HfNbN [P3m1] by DFT-PBEsol -> volume per atom 14.2 Å^3/atom
30-nm-thick silicon film containing 1×10²¹ arsenic atoms/cm³ on a wafer with 1×10¹⁷ boron atoms/cm³ after 0.0045 seconds at 1250 °C with 2 times as many interstitials by r2SCAN solubility by mass action in a pair-diffusion simulation -> electrically active surface concentration 21.3 10¹⁹ cm⁻³
orthorhombic Cs2SnO2 [P212121] by r2SCAN+rVV10 with independent particles and HSE06's gap -> electronic contribution to the relative permittivity at the independent-particle level 3.93, Abbe number Vd 8.7, variation of the optical absorption onset with polarisation 0.21 eV, maximum theoretical power conversion efficiency (PCE) of a solar absorber layer 500 nm thick 6.0 %, optical absorption coefficient α at 589 nm 0.00 per μm
tetragonal TiZr3N4 [I4/mmm] by DFT-r2SCAN -> volume per atom 11.5 Å^3/atom
rhombohedral La4Hf3O12 [R-3] by DFT-PBE -> ρ_calc 8.04 g cm⁻³, E_hull (compound itself excluded from the hull) 52 meV/atom, cohesion energy 7.34 eV atom⁻¹
orthorhombic Mg2SiO4 [Fddd] by DFT-r2SCAN -> formation energy from the elements -2.98 eV atom⁻¹ [observed: Mg2SiO4 (forsterite, Pnma): formation enthalpy -2176.9 kJ/mol (298 K)]
trigonal RePt6Cu2 [P-3m1] by r2SCAN+rVV10 -> ρ_calc 19.14 g cm⁻³, E_hull (compound itself excluded from the hull) 39 meV/atom, cohesion energy 6.01 eV atom⁻¹, DOS at EF 0.81 per eV per atom
hexagonal MgCu2Al [P63/mmc] by DFT-r2SCAN -> width of the photon-energy range with indefinite permittivity 0.23 eV, C* (CIE L*C*h) 11, lightness index L* 87, a* -8, b* color value (+ yellow, − blue) 8, minimum principal-axis plasma energy ħω_p,min 6.12 eV
hexagonal TiMoSiC [P63mc], on the lattice of TiMoAlC by DFT-PBE -> calculated E_gap 0.00 eV
monoclinic KPdSn [P21/m] by DFT-r2SCAN -> volume per atom 29.6 Å^3/atom
hexagonal PbTe [P63/mmc], temperature: 600, bands: hse06, doping: 20 by Boltzmann transport in two models of scattering (r2SCAN's bands fitted to HSE06's, with spin-orbit coupling) -> two-signed Seebeck coefficient at 600 K 0 μV K⁻¹
orthorhombic Lu3GaZr2F20 [Pmn21] by DFT-r2SCAN -> net magnetic moment μ 0.00 μB per atom
orthorhombic Ba(SeH)2 [Pnma] by r2SCAN+rVV10 -> formation energy from the elements -0.96 eV atom⁻¹
tetragonal Zr2NbMoHg [I4mm] by r2SCAN+rVV10 -> ρ_calc 9.69 g cm⁻³, cohesion energy 5.25 eV atom⁻¹, DOS at EF 0.897 per eV per atom
MnFeVO4 [P4122] by r2SCAN+U -> largest atom-resolved magnetic moment 4.11 μ_B, Js 0.30 T
hexagonal NbN [P-62m] by PET-MAD-S 1.6 (machine-learned potential) -> volume per atom 11.5 Å^3/atom [observed: NbN (Fm-3m): volume 10.50 Å³/atom (diffraction)]
orthorhombic Ba2CaTi3O9 [Pmm2] by at 0 K, LDA -> maximum rij^S 48.37 pm/V, highest clamped EO figure of merit n³r 706.3 pm/V, maximum clamped n³r/ε (ε along the applied field) 8.80 pm/V
monoclinic Na3ScTiS5 [Cm] by vdW-DF3-opt2 -> calculated E_gap 0.59 eV
alpha-Sn [Fd-3m], +2.25% biaxial strain in the (110) plane, other dimensions held by DFT-PBE -> N(E) within ~0.2 eV of EF 0.090 states/eV per atom
rhombohedral PbZrO3 [R3m] by a learned potential, harmonic, on a structure that the potential relaxed and DFT didn't -> MLIP-predicted lowest ω_opt(Γ) (< 0 if imaginary) 89 1/cm, highest zone-centre mode wavenumber from an ML force field neglecting LO/TO splitting 586 1/cm, lowest cell-doubling zone-boundary phonon frequency (MLIP, imaginary modes shown as negative) -72 1/cm, wavenumber of the largest imaginary mode from a machine-learned force field (written as negative, 0 if absent) -72 1/cm, highest phonon frequency from a machine-learned interatomic potential 815 1/cm
monoclinic CsTaI6 [C2/c] by r2SCAN+rVV10 -> ρ_calc 5.52 g cm⁻³, cohesion energy 3.11 eV atom⁻¹
monoclinic Mg6SbAs3 [Cm] by DFT-PBEsol -> calculated E_gap 0.59 eV
cubic YPt2Sn [Fm-3m] by DFT (LDA) -> volume per atom 18.5 Å^3/atom
monoclinic InSe, +1.5% biaxial strain in the (010) plane by PBE+D3(BJ) (remark: without LO-TO splitting) -> highest Γ-point phonon frequency 204 1/cm [observed: unstrained InSe (gamma (layered), R3m): highest zone-centre phonon 227 cm⁻¹ (Raman)]
tetragonal ThCu2Ge2 (112) surface [I4/mmm] by r2SCAN+rVV10 -> E_surf 1.49 J/m^2
MgPdSn [Pnma] by DFT-PBE -> volume per atom 20.1 Å^3/atom
NiCuAl2 [P4/mmm] by PET-OMat-S (machine-learned potential) -> lowest ω_opt(Γ) (< 0 if imaginary) 90.32 1/cm
stannite-type Cu2ZnGeS4 by B3LYP -> calculated direct band gap 1.771 eV [observed: band gap 2.25 eV (stannite, 300 K, direct)]
monoclinic K2HfSe3 [C2/c] by r2SCAN+rVV10 -> volume per atom 31.2 Å^3/atom
tetragonal CaPd4Cd3 [I4/mmm] by DFT-r2SCAN -> volume per atom 17.7 Å^3/atom
tetragonal Gd2SnGe2 [P4/mbm] by DFT-r2SCAN -> largest atom-resolved magnetic moment 7.15 μ_B, Js 0.00 T, magnitude of the spin polarisation of the Fermi-level density of states 0.0 %, magnetic energy difference ΔE = E_other − EFM (lowest-energy other order) -35.5 meV per magnetic atom
tetragonal KMgAs [P4/nmm] by PET-MAD-S 1.6 (machine-learned potential) -> volume per atom 26.8 Å^3/atom